How well do first-principles methods describe NbAs (I41md)?

Heat capacity at 300 K
- calculated, r²SCAN: 46.16 J/(K mol NbAs)
- calculated, PET-OMAD-S (machine-learned potential): 46.58 J/(K mol NbAs)
- calculated, GGA-PBEsol: 45.94 J/(K mol NbAs)
- expt.: 46.08 J/(mol K) (heat capacity, Weyl semimetal phase, single crystal, 300 K, thermal relaxation calorimetry)

Debye temperature
- calculated, SevenNet-l3i5 (machine-learned potential): 386 K
- calculated, PET-OMat-S (machine-learned potential): 421.9 K
- calculated, r²SCAN: 440.5 K
- calculated, rev-vdW-DF2: 424.6 K
- calculated, PBE+D3(BJ)-ATM: 430.2 K
- calculated, GGA-PBEsol: 440.3 K
- calculated, GGA-PBE: 413.7 K
- calculated, optB88-vdW: 407.1 K
- calculated, AM05: 441.3 K
- calculated, HSE: 446.9 K
- calculated, SevenNet-0 (machine-learned potential): 312.9 K
- calculated, WC: 439.3 K
- calculated, LDA: 438.9 K
- calculated, RPBE: 417.3 K
- expt.: 450 K (Weyl semimetal phase, single crystal, calorimetric, thermal relaxation calorimetry)

Density
- calculated, LDA: 8.245 g/cm³
- calculated, vdW-DF3-opt2: 7.98 g/cm³
- calculated, r2SCAN+rVV10: 7.99 g/cm³
- calculated, GGA-PBEsol: 8.125 g/cm³
- calculated, GGA-PBE: 7.86 g/cm³
- calculated, r²SCAN: 7.92 g/cm³
- expt.: 7.93 g/cm³ (tetragonal)

Bulk modulus
- calculated, LDA: 185.5 GPa
- calculated, RPBE: 153.8 GPa
- calculated, GGA-PBE: 162 GPa
- calculated, PET-OMAD-S (machine-learned potential): 154.9 GPa
- calculated, GGA-PBEsol: 177.6 GPa
- calculated, MACE-MPA-0+D3(BJ) (machine-learned potential): 236.5 GPa
- calculated, MACE-MPA-0 (machine-learned potential): 176.6 GPa
- calculated, WC: 176.3 GPa
- calculated, optB88-vdW: 155.7 GPa
- calculated, r2SCAN+rVV10: 176 GPa
- calculated, rev-vdW-DF2: 161 GPa
- calculated, HSE: 182.2 GPa
- calculated, LAK: 156.1 GPa
- calculated, r²SCAN: 172 GPa
- expt.: 180 GPa (tetragonal, high-pressure XRD)
- expt.: 179.6 GPa (tetragonal, powder, 300 K, high-pressure XRD)

Highest zone-center phonon (calculated without LO-TO splitting)
- calculated, GGA-PBEsol: 271.9 cm⁻¹
- calculated, N12: 283.9 cm⁻¹
- calculated, rev-vdW-DF2: 261.6 cm⁻¹
- calculated, vdW-DF3-opt2: 265.7 cm⁻¹
- calculated, LDA: 275.8 cm⁻¹
- calculated, SOGGA11: 256.5 cm⁻¹
- calculated, BLYP: 241.9 cm⁻¹
- calculated, PET-OMAD-S (machine-learned potential): 271.5 cm⁻¹
- calculated, SevenNet-l3i5 (machine-learned potential): 245.5 cm⁻¹
- calculated, GGA-PBE: 258.1 cm⁻¹
- calculated, PET-OMAD-S+D3(BJ) (machine-learned potential): 293.7 cm⁻¹
- calculated, CHGNet 0.3.0 (machine-learned potential): 171.9 cm⁻¹
- calculated, r²SCAN: 268 cm⁻¹
- calculated, PET-OMat-S (machine-learned potential): 269.5 cm⁻¹
- expt.: 275 cm⁻¹ (body-centred tetragonal, non-centrosymmetric (C4v), single crystal, 300 K, Raman spectroscopy)
- expt.: 268 cm⁻¹ (at room temperature, by Raman spectroscopy, on a single crystal)
- expt.: 268.2 cm⁻¹ (non-centrosymmetric body-centred tetragonal (NbAs type), single crystal, 300 K, polarized micro-Raman)

Lattice constant c
- calculated, GGA-PBE: 11.75 Å
- calculated, GGA-PBEsol: 11.59 Å
- calculated, r²SCAN: 11.77 Å
- calculated, LDA: 11.54 Å
- expt.: 11.68 Å (NbAs type)
- expt.: 11.673 Å (tetragonal NbAs-type, 300 K, powder XRD)

Band gap
- calculated, TPSS: 0.00 eV
- calculated, LDA: 0.00 eV
- calculated, GGA-PBE: 0.00 eV
- calculated, rSCAN: 0.00 eV
- calculated, mBJ: 0.00 eV
- calculated, r²SCAN: 0.00 eV
- calculated, RPBE: 0.00 eV
- calculated, N12: 0.00 eV
- calculated, MS2: 0.00 eV
- calculated, PBEsol+DMFT: 0.00 eV
- calculated, PW91: 0.00 eV
- calculated, HSE: 0.00 eV
- calculated, HISS: 0.00 eV
- calculated, GGA-PBEsol: 0.00 eV
- expt.: 0 eV (metallic, no gap)

Lattice constant a
- calculated, r²SCAN: 3.457 Å
- calculated, GGA-PBE: 3.472 Å
- calculated, GGA-PBEsol: 3.44 Å
- calculated, LDA: 3.422 Å
- expt.: 3.452 Å (tetragonal NbAs-type, 300 K, powder XRD)

Volume
- calculated, GGA-PBE: 17.73 Å³/atom
- calculated, r2SCAN+D3(BJ)-ATM+SOC: 17.41 Å³/atom
- calculated, SOGGA11: 17.76 Å³/atom
- calculated, HSE: 17.25 Å³/atom
- calculated, r²SCAN: 17.58 Å³/atom
- calculated, LDA: 16.89 Å³/atom
- calculated, PET-MAD-S 1.6 (machine-learned potential): 17.56 Å³/atom
- calculated, MS2: 17.38 Å³/atom
- calculated, rev-vdW-DF2: 17.9 Å³/atom
- calculated, WC: 17.23 Å³/atom
- calculated, GGA-PBEsol: 17.15 Å³/atom
- calculated, PW91: 17.71 Å³/atom
- calculated, MACE-MPA-0+D3(BJ) (machine-learned potential): 16.93 Å³/atom
- calculated, CHGNet 0.3.0 (machine-learned potential): 17.87 Å³/atom
- expt.: 17.39 Å³/atom (diffraction)